Simulation summary

Ti2NbSb (P4/mmm), (110) surface, 12.2 Å film by HSE => computed band gap 0.0 eV
NiAs-type MnO by HSE => computed band gap 3.1 eV [expt.: MnO (Fm-3m): band gap 3.6 eV]
HgI₂Cl (P1) by HSE => computed band gap 2.7 eV
Zr₂GeSiO₈ (C2/m) by r2SCAN+rVV10 => computed band gap 1.9 eV
HfSnSi₂O₈ (I-4m2) by HSE => computed band gap 4.7 eV
MnIn4SnSe8 (R3m) by HSE => computed band gap 0.0 eV
CsNaCeO3 (P21/m) by HSE => computed band gap 4.2 eV
Cu₂RhF₆ (Pnnm) by HSE => computed band gap 0.2 eV